Simulation summary

According to mBEEF, Fe4Pd3 [I4/mmm] has a net magnetic moment μ of 1.88 Bohr magnetons per atom.

According to r2SCAN+rVV10, SrBiGaS4 [P21/m] has a strontium electric field gradient (V_zz) of -3.72 ×10²¹ V/m², an EFG asymmetry (Sr) of 0.52, a modulus of the strontium nuclear quadrupole coupling e²Qq/h of 27.5 MHz, a highest ν_NQR(Sr) of 4.48 MHz, a bismuth electric field gradient (V_zz) of 30.2 ×10²¹ V/m² and an EFG asymmetry (Bi) of 0.31.

At the r2SCAN+rVV10 level, Rb3K4AgCl8 [C2/m] shows a 3p orbital population per Cl atom (occupied states) of 5.8 and a VBM-referenced center of mass of the occupied Cl 3p partial DOS of -1.53 eV.

At the r2SCAN+rVV10 with HSE06 band edges level, the 2D heterostructure tungsten sulfoselenide/gallium selenide (remark: this method failed a lab check: barrier for holes) shows a VBM of GaSe relative to WSeS of -0.445 eV.

At the DFT (r2SCAN) level, La2RhSi [Amm2] shows a La 5d partial density of states at the Fermi level per eV per La atom of 1.12, a La 4f partial density of states at the Fermi level per eV per La atom of 0.12, a Rh 4d partial density of states at the Fermi level per eV per Rh atom of 0.52 and a Si 3p partial density of states at the Fermi level per eV per Si atom of 0.50.

At the DFT (r2SCAN) level, dititanium nitride on top of aluminum nitride (000-1) shows an interfacial energy of 1.11 J/m2.

At the DFT (LDA) level, KO [Cmce] (-0.75% strain applied along the [100] axis) shows an average volume per atom of 17.3 Å3/atom. Experiment gives unstrained KO (Cmce) a volume of 19.10 Å³/atom (diffraction).

At the DFT (r2SCAN) level, YPt2Ga2 [I4/mmm] shows a formation energy per atom of -1.00 eV atom⁻¹.

At the DFT (r2SCAN) level, La4RuRh [C2/c] shows an average volume per atom of 31.1 Å3/atom.

At the r2SCAN+rVV10 level, P-3m1 silicon ditelluride (10-10) on F-43m gallium phosphide (111)B (remark: this method failed a lab check: work of separation) shows an interfacial work of separation of 1.27 J/m2.

At the DFT (r2SCAN) level, Sr2Au3GaGe4 [P-4m2] shows a density of electronic states at ε_F of 0.25 per eV per atom.

According to r2SCAN shifted to the HSE06 gap, CaWN3 [C2/m] has a computed offset of the absorption onset above the band gap of 0.10 eV, an E_onset (direct absorption, α = 10/μm) of 2.83 eV and an ideal solar cell efficiency for a 0.5 μm thick absorber with direct absorption only of 27.4 %.

According to PBE0, a H–H defect pair (H_{i}–H_{i}) in bixbyite In2O3 [Ia-3] has a binding energy of the complex (H_{i}^• + H_{i}^• ⇌ (H_{i}-H_{i})^••, > 0 is attractive) of -0.29 eV.

At the Boltzmann equation in the hybrid HSE06, with N's mass set to 4 level, rock-salt YN [Fm-3m] (temperature: 300, mass of: N, mass: 4.0) shows an orientationally averaged κ_ph at T = 300 K from the BTE with HSE06 force constants and an artificial mass for one element of 41.58 W/mK, a phonon thermal conductivity κ_ph in the best heat-conducting direction at 300 K from HSE06 Boltzmann transport, with the mass of one atomic species altered of 41.58 W/mK, a smallest principal value of the HSE06 BTE lattice thermal conductivity tensor at 300 K with the mass of one element artificially altered of 41.58 W/mK, a ratio of maximum to minimum directional lattice thermal conductivity at 300 K from the Boltzmann transport equation with HSE06 and a modified atomic mass for one element of 1.00, an average κ_L without isotope scattering at 300 K (HSE06 BTE, one element's mass modified) of 41.58 W/mK and an average phonon linewidth-to-frequency ratio at 300 K from the HSE06 Boltzmann transport equation with the mass of one element altered of 1.21 %.

According to DFT (r2SCAN), Na2PtF6 [P4_2/mnm] has a convex hull distance ΔE_hull of 0.0 meV atom⁻¹, a cohesive energy of the solid of 3.76 eV atom⁻¹, a ρ_calc of 4.72 g cm⁻³ and an energy of formation including the spin-orbit interaction of -2.321 eV atom⁻¹.

At the DFT (r2SCAN) level, the (10-11) surface of Sr6YRh(BO3)6 [R-3] (ending in half a plane of YO2 over B) shows a surface energy per unit area of 1.67 J/m2.